Formula, Symmetry, Case, Functional, Calculated E_gap [eV], measured
RbInH₄, I4₁/a, -, DFT-HSE06, 5.14, -
ordered In₀.₅Al₀.₅P, P3m1, (0001) in-plane biaxial strain of +1.6%, HSE06@PBE, 2.21, "In0.5Al0.5P (zincblende random alloy, F-43m): smallest direct gap 2.6 eV (film, low-temperature optical absorption)"